Simulation summary

Pd6PTe2 (I4mm) by HSE12 -> average volume per atom 18 Å³ per atom
triclinic TiSrCsBr₆ (P1, #1) by r2SCAN+U+rVV10 shifted to the HSE06 gap -> long-wavelength limit of the optical refractive index n∞ 1.87, ion-clamped dielectric constant 3.50, refractive index at a wavelength of 589 nm 1.93, zero-frequency electronic birefringence Δn(0) 0.049, birefringence at 589 nm 0.060, direct absorption onset at α = 1 μm⁻¹ 2.82 eV
monoclinic Ru₃Ge₂ (P2/m, #10) by DFT (r2SCAN) -> net magnetic moment μ 0.0 Bohr magnetons per atom
hexagonal Ni₆CaP₄ (P-6m2, #187) by DFT (r2SCAN) -> shear modulus of elasticity 69.1 GPa, Young's modulus of elasticity 183 GPa, Poisson coefficient 0.32, theoretical density 6.41 g/cm3, bulk modulus 174 GPa, elastic anisotropy (universal index) 0.02
triclinic C₁₄H₁₄O₃ (P-1, #2) by r2SCAN+rVV10 -> B/G ratio 2.24, longitudinal wave velocity 3.85 km/s, transverse wave speed cT 2.04 km/s, average sound velocity 2.28 km/s, Debye characteristic temperature 335 K, κph,min 1.1 W/m-K
TlAgSe (Pnma) by HSE06 with spin–orbit coupling -> undoped Seebeck coefficient α at 600 K (scattering rate ∝ DOS) -738 μV/K, undoped Seebeck coefficient α at 900 K (scattering rate ∝ DOS) -490 μV/K
amorphous In₀.₄₇Ga₀.₃Sn₀.₂₃O₁.₆₁₅ by r2SCAN+rVV10 (remark: a learned potential made the glass; this method failed its lab check; its conductivities tend to be low) -> harmonic (Allen-Feldman) thermal conductivity at 600 K 0.916 W/m-K
orthorhombic BiGa₄As₃ (Amm2, #38) by r2SCAN+rVV10 (remark: metallic, and in good metals electrons carry most of the heat) -> B/G ratio 1.63, longitudinal wave velocity 4.39 km/s, transverse wave speed cT 2.55 km/s, average sound velocity 2.83 km/s, Debye characteristic temperature 290 K, κph,min 0.62 W/m-K
rhombohedral Ir₄Rh (R-3m, #166) by DFT (r2SCAN) -> shear modulus of elasticity 224 GPa, Young's modulus of elasticity 556 GPa, Poisson coefficient 0.24, theoretical density 20.5 g/cm3, bulk modulus 360 GPa, elastic anisotropy (universal index) 0.20
orthorhombic Ni₃Co (Imm2, #44), (1 0 0) surface plane, 4.9-Å-thick slab by DFT (LDA) -> DOS within ~0.2 eV of EF 1.770 states/eV per atom, spin polarization around the Fermi energy -80.51 %, maximum atom-resolved spin moment 1.932 Bohr magnetons
HoNiSb (F-43m) by DFT (r2SCAN) -> Sb 5p electron count per atom (filled states) 3.7, occupied Sb 5p band center relative to the valence band maximum -3.32 eV
monoclinic Sc₂O₅Se (P2₁/c, #14) by DFT (r2SCAN) -> splitting of the top two valence bands 0.00 eV
Ba2HfZrS6 (Fm-3m) by HSE06 with spin–orbit coupling -> 600 K conductivity-to-relaxation-time ratio (undoped) 6.9e-05 ×10¹⁸ per Ω m s, 900 K conductivity-to-relaxation-time ratio (undoped) 0.0081 ×10¹⁸ per Ω m s
RbNaHgF6 (P312) by SevenNet-0 (machine-learned potential) (remark: without LO-TO splitting) -> highest phonon wavenumber at q = 0 (without LO–TO splitting) 333 cm^-1
hexagonal InNi₃, (11-20) in-plane biaxial strain of +4.5%, no out-of-plane cell relaxation by N12 -> net magnetic moment μ 0.1 Bohr magnetons per atom
Ag6SbAsS6 (R3) by hybrid DFT (HSE06) -> calculated minimum direct energy gap 2.45 eV, calculated fundamental gap including spin–orbit effects 1.78 eV, calculated SOC-corrected minimum direct gap 2.36 eV
trigonal Sn₃Mo₄Hf₄CaB₁₂ (P-3m1, #164) by DFT-PBEsol -> net magnetic moment μ 0.0 Bohr magnetons per atom
cubic trifluorosulfonium tetrafluoroborate (P2₁3, #198) by HSE06+D3 -> calculated minimum direct energy gap 7.80 eV, theoretical density 2.15 g/cm3, energy relative to competing phases 11 meV atom⁻¹
monoclinic URb₃Te₄ (P2/c, #13) by r2SCAN+rVV10 shifted to the HSE06 gap -> calculated absorption onset energy minus bandgap 0.13 eV, direct absorption onset at α = 10 μm⁻¹ 1.59 eV, 589 nm absorption coefficient due to k-conserving transitions 22 per μm, ideal solar conversion efficiency of a 0.5 micron thick PV cell without phonon-assisted absorption 29.5 %
AgTeSe4 (P2/c) by r2SCAN+rVV10 -> shear modulus of elasticity 5.6 GPa, Young's modulus of elasticity 16.0 GPa, Poisson coefficient 0.43, theoretical density 5.65 g/cm3, bulk modulus 38.3 GPa, elastic anisotropy (universal index) 8.0
orthorhombic potassium trichlorocadmate (Pnma, #62), n-type carriers by HSE06 with spin–orbit coupling -> thermopower S with 1e+18 carriers/cm³ at 900 K -526 μV/K, thermopower S with 1e+19 carriers/cm³ at 900 K -329 μV/K, thermopower S with 1e+20 carriers/cm³ at 900 K -148 μV/K
Fr2US4 (I4/mmm) by r2SCAN+rVV10 -> E above hull 0.0 meV atom⁻¹, theoretical density 5.68 g/cm3, SOC-corrected formation energy -1.507 eV per atom
Fe7C3 (Pnma) by AM05 -> average volume per atom 9 Å³ per atom [lab value: volume 9.31 Å³/atom (diffraction)]
Ba3In2P4 (Pnnm) by r2SCAN+rVV10 -> E above hull 11 meV atom⁻¹, atomisation energy per atom 3.92 eV per atom, theoretical density 4.68 g/cm3